What is the first ionisation energy of Pb? It is 716 kJ/mol.

In the gas phase, Sb has a first ionisation energy of 831 kJ/mol as a free atom.

C's first ionisation energy is 1086 kJ/mol.

Mo's first ionisation energy is 684 kJ/mol.

The measured first ionisation energy of Sr is 549 kJ/mol.

The first ionisation energy of the Lr atom is 479 kJ/mol.